compound & space group & system & method & volume [Å³ per atom] & lab value \\
\hline
tetragonal K$_{2}$HgO$_{2}$ & I4/mmm & - & r²SCAN & 21.3 & volume = 21.42 Å³/atom (diffraction) \\
cubic Ta$_{4}$Co$_{7}$Si$_{6}$ & Im$\bar{3}$m & - & GGA-PBE & 12.8 & - \\
tetragonal CrCu$_{2}$ZnGa$_{2}$ & P4/mmm & - & r²SCAN & 13.4 & - \\
cubic perovskite CsMgCl3 & Pm-3m & - & r²SCAN & 26.2 & - \\
orthorhombic Cs$_{3}$Sn$_{2}$F$_{7}$ & Fmm2 & - & r²SCAN & 24.2 & - \\
α-Sn & Fd-3m & at 6 GPa & GGA-PBEsol & 31.3 & Sn (Fd-3m) at ambient pressure: volume = 34.19 Å³/atom (diffraction) \\
rhombohedral NaTaN$_{2}$ & R$\bar{3}$m & - & GGA-PBE & 12.2 & - \\
tetragonal LuAsO$_{4}$ & I4$_{1}$/amd & - & HSE & 12.7 & volume = 12.53 Å³/atom (diffraction) \\
tetragonal PtCoNiAl$_{3}$ & P4mm & - & r²SCAN & 12.5 & - \\
tetragonal YScCu$_{4}$Si$_{4}$ & P4/mmm & - & GGA-PBE & 15.3 & - \\
tetragonal Ru$_{4}$Al$_{2}$SiB$_{2}$ & P4/mmm & - & r²SCAN & 11.5 & - \\
BeAuScSe3 & P-3m1 & - & r²SCAN & 22.6 & - \\
tetragonal TlAlO$_{2}$ & I$\bar{4}$2d & - & r²SCAN & 15.2 & TlAlO2 (R-3m): volume = 14.90 Å³/atom (diffraction) \\
hexagonal TiMoS$_{2}$ & P$\bar{6}$m2 & - & r²SCAN & 14.6 & - \\
K3Na3(NO2)Br5 & P1 & - & r²SCAN & 26.4 & - \\
tetragonal Bi$_{2}$ThO$_{4}$Te & P4/mmm & - & r²SCAN & 18.3 & - \\